{"formula": "Zr6PtAl2", "sg": "P-62m", "xc": "HSE", "theoretical bandgap [eV]": 0.00}
{"formula": "CaFeV(P2O7)2", "sg": "P1", "xc": "HSE", "theoretical bandgap [eV]": 1.14}
{"formula": "smirnite (Bi2O2(TeO3))", "xc": "HSE", "theoretical bandgap [eV]": 3.14, "lab value": "band gap = 3.21 eV"}
{"formula": "LaFI2", "case": "isolated sheet, bilayer, 0° twist, I atop La", "xc": "HSE12", "theoretical bandgap [eV]": 4.12}
{"formula": "SrInSiH", "sg": "P3m1", "xc": "HSE", "theoretical bandgap [eV]": 0.98}
{"formula": "C24H38N6O4P2PdS4", "sg": "P-1", "xc": "HSE", "theoretical bandgap [eV]": 3.25}
{"formula": "Sc2ZnAl3", "sg": "P6_3/mmc", "case": "(10-10) slab, 13.8-Å-thick slab", "xc": "HISS", "theoretical bandgap [eV]": 0.00}
{"formula": "Ta2MoSi", "sg": "P42/n", "xc": "r²SCAN", "theoretical bandgap [eV]": 0.00}
{"formula": "ordered In0.25Ga0.75Sb0.25As0.75", "sg": "P3m1", "xc": "M06", "theoretical bandgap [eV]": 0.65}
{"formula": "CsTl2VCl6", "sg": "R-3", "xc": "HSE", "theoretical bandgap [eV]": 2.85}
{"formula": "PbHgTe2", "sg": "P4/mmm", "xc": "HSE", "theoretical bandgap [eV]": 0.00}
{"formula": "K2TaBr2Cl4", "sg": "C2/m", "xc": "HSE", "theoretical bandgap [eV]": 1.30}
{"formula": "AgAlGe2As4", "sg": "I-4", "xc": "HSE", "theoretical bandgap [eV]": 0.60}
{"formula": "LiBaGaP2", "sg": "C2/m", "case": "(1 0 0) slab, 10.8-Å-thick slab", "xc": "HSE", "theoretical bandgap [eV]": 1.21}
{"formula": "BaB2PbO6", "sg": "R-3", "case": "+3% biaxial strain in the (10-10) plane, other dimensions held", "xc": "r²SCAN", "theoretical bandgap [eV]": 2.11}
{"formula": "thorium monosilicide", "sg": "Fm-3m", "xc": "r²SCAN+rVV10", "theoretical bandgap [eV]": 0.00}